We ran r2SCAN+D3(BJ) on SnMo₃S₇Te (No. 156) (-0.5% uniaxial strain along [1-100]) and found that its volume is 19.8 Å³/atom.

We ran r2SCAN on chalcopyrite AlCuS₂ (+1% biaxial strain in the (001) plane) and found that its volume is 18.5 Å³/atom. Measurements on unstrained AlCuS2 (I-42d) find a volume of 18.38 Å³/atom (diffraction).

We ran r2SCAN on Zn₆VO₁₆P₃ (No. 1) and found that its volume is 12.9 Å³/atom.

We ran r2SCAN on Ba₂CPNI₂ (No. 8) and found that its volume is 34.6 Å³/atom.